Task: estimate the HSE06 hybrid DFT result for Mg migration by the interstitial mechanism in HfZrO4 (ordered ferroelectric, charge +2) (remark: this method missed its lab check).
Answer: migration barrier (along [1 0 0]) 2.45 eV

Task: estimate the DFT-LDA result for CaVIrGe₂ (I4̄m2) (remark: without LO-TO splitting).
Answer: highest zone-center phonon 300 cm-1

Q: What does r2SCAN meta-GGA give for K₃CoRh₂Se₆ (C2/m)?
A: The nearest neighbours (Co–Se) is 2.45 Å, the nearest neighbours (Rh–Se) is 2.53 Å and the nearest neighbours (K–Se) is 3.21 Å.

Q: What does r2SCAN meta-GGA give for Al₂Ti₇O₁₅ (C2/m)?
A: The bulk modulus is 215 GPa.

Q: What does HSE06 hybrid DFT give for Sr₃La₂O₆ (C2/m)?
A: The formation energy is -3.0 eV/atom.

Task: estimate the r2SCAN meta-GGA result for collinsite (Ca₂Mg(PO₄)₂·2H₂O).
Answer: electron Frohlich coupling 2.50, electron polaron binding 186 meV, electron polaron mass 0.81 m_e, hole Frohlich coupling 6.62 and mean longitudinal polar phonon 72 meV

Q: What does r2SCAN meta-GGA give for Mg₂Pt₂Zn₃ (C2/m)?
A: The states at Fermi level with spin-orbit coupling is 0.35 per eV per atom and the cohesive energy with spin-orbit coupling is 3.14 eV/atom.

Q: What does r2SCAN+rVV10 give for Cs₂LiScI₆ (P3̄m1)?
A: The quadrupole coupling size (Li) is 0.015 MHz, the highest NQR line (Li) is 0.007 MHz, the field gradient Vzz (Sc) is -0.171 ×10²¹ V/m², the field gradient's asymmetry (Sc) is 0.00, the quadrupole coupling size (Sc) is 0.911 MHz and the highest NQR line (Sc) is 0.195 MHz.

Experimentally, unstrained MnCo2Ge (Fm-3m) has an ordered moment of 3.25 μB (for Mn, XMCD).
Q: What does r2SCAN+rVV10 give for L21 MnCo₂Ge (-3% biaxial strain in the (001) plane)?
A: The density of states within about 0.2 eV of the Fermi level is 0.304 states/eV per atom, the mean Fermi velocity is 5.451 10⁵ m/s, the spin polarisation near the Fermi level is 85.05 %, the largest spin moment on one atom is 3.182 μB, the energy relative to the unstrained cell is 19.87 meV/atom and the mean in-plane stress, positive in tension is -9.235 GPa.

Task: estimate the HSE06 hybrid DFT result for O on N's site in β-Si3N4 (P63/m).
Answer: net spin moment (charge +1) 0 μB

Task: estimate the r2SCAN+U+rVV10 result for MoSeCl₃ (C2/c).
Answer: highest phonon frequency 358 cm-1, highest longitudinal phonon frequency at gamma 358 cm-1, mean phonon frequency 186 cm-1, Debye temperature of the mean phonon frequency 357 K, widest phonon gap 27 cm-1 and zero point energy 34.6 meV/atom

Q: What does r2SCAN meta-GGA give for MgZn₂O₃ (Imm2) (at 600 K)?
A: The median free path (heat carriers) is 46 nm, the median speed (heat carriers) is 3.5 km/s and the median lifetime (heat carriers) is 12 ps.

Task: estimate the r2SCAN meta-GGA result for the (111) surface plane of β-WB.
Answer: surface energy 2.3 J/m2

Task: estimate the r2SCAN meta-GGA result for VAu₃ (P4/mmm).
Answer: volume 17 Å³/atom

Q: What does HSE06 hybrid DFT give for Na₄CeO₄ (C2/m)?
A: The calculated least direct gap is 3.83 eV and the calculated band gap with spin-orbit coupling is 3.76 eV.

Q: What does r2SCAN meta-GGA give for LaCuSeS (P2₁/c) (at 300 K)?
A: The lattice thermal conductivity within one 100 nm grain (a) is 0.85 W/(m K), the lattice thermal conductivity within one 100 nm grain (b) is 1.3 W/(m K) and the lattice thermal conductivity within one 100 nm grain (c) is 1.1 W/(m K).